Experimental results

Rb2Se5 (P212121, 28 atoms per cell, diffraction) by measurement -> cell volume V 902 Å³
SmB2Rh3 (P6/mmm, Z = 1, diffraction) by measurement -> cell volume V 79 Å³
Bi (rhombohedral, R-3m, hexagonal axes, 6 atoms per cell) by measurement -> cell volume V 210 Å³
KPrGeSe4 (P21, Z = 2, 298 K, diffraction) by measurement -> cell volume V 409 Å³
Ag3SbS3 (R3c, hexagonal axes, 42 atoms per cell, 298 K) by measurement -> cell volume V 921 Å³
GeSb4Te7 (hexagonal, P-3m1, 12 atoms per cell) by measurement -> cell volume V 363 Å³
GdB4 (tetragonal, P4/mbm, Z = 4) by measurement -> cell volume V 207 Å³
Mg2Zn11 (cP39, Pm-3, 39 atoms per cell) by measurement -> cell volume V 627 Å³
KIO3 (P1, Z = 4, diffraction) by measurement -> cell volume V 355 Å³
Li6PS5Cl (argyrodite, F-43m, 52 atoms per cell, powder) by measurement -> cell volume V 957 Å³
H8C6O3 (P21/c, Z = 4, 100 K, diffraction) by measurement -> cell volume V 590 Å³
MnNiSb (F-43m, 12 atoms per cell) by measurement -> cell volume V 208 Å³
Sn (α, diamond, Fd-3m, 8 atoms per cell, 298 K) by measurement -> cell volume V 274 Å³
Ta2FeB2 (P4/mbm, 10 atoms per cell, powder X-ray diffraction refinement) by measurement -> cell volume V 113 Å³
NaH8C3PO6 (P21/c, 76 atoms per cell, 150 K, diffraction) by measurement -> cell volume V 722 Å³
Sc (close-packed hexagonal, P63/mmc, 2 atoms per cell) by measurement -> cell volume V 50 Å³
MgSe (rock-salt, Fm-3m, Z = 4, 298 K) by measurement -> cell volume V 162 Å³
Pd3In7 (Im-3m, Z = 4, single crystal, single-crystal X-ray diffraction) by measurement -> cell volume V 839 Å³
LaB4 (tetragonal, P4/mbm, 20 atoms per cell) by measurement -> cell volume V 224 Å³
ZnO (NaCl type, Fm-3m, Z = 4) by measurement -> cell volume V 78 Å³
Fe2VO4 (cubic spinel, Fd-3m, 56 atoms per cell, 298 K) by measurement -> cell volume V 597 Å³
TeH10C4S2Br4 (P1, 21 atoms per cell, 120 K, diffraction) by measurement -> cell volume V 332 Å³
KN3 (tetragonal, F5_2, I4/mcm, Z = 4) by measurement -> cell volume V 262 Å³
CaNiGeH (P4/nmm, Z = 2, diffraction) by measurement -> cell volume V 124 Å³